Computed values

RPBE run on calcium monoaluminate [P21/m], compare: mixture finished: volume calculated with the RPBE functional = 10.93 Å³ per atom, RPBE enthalpy of formation ΔHf at 0 K = -2.824 eV/atom [experiment: CaAl2O4 (P21/c): volume 12.76 Å³/atom (diffraction), formation enthalpy -2326.3 kJ/mol (298.15 K)]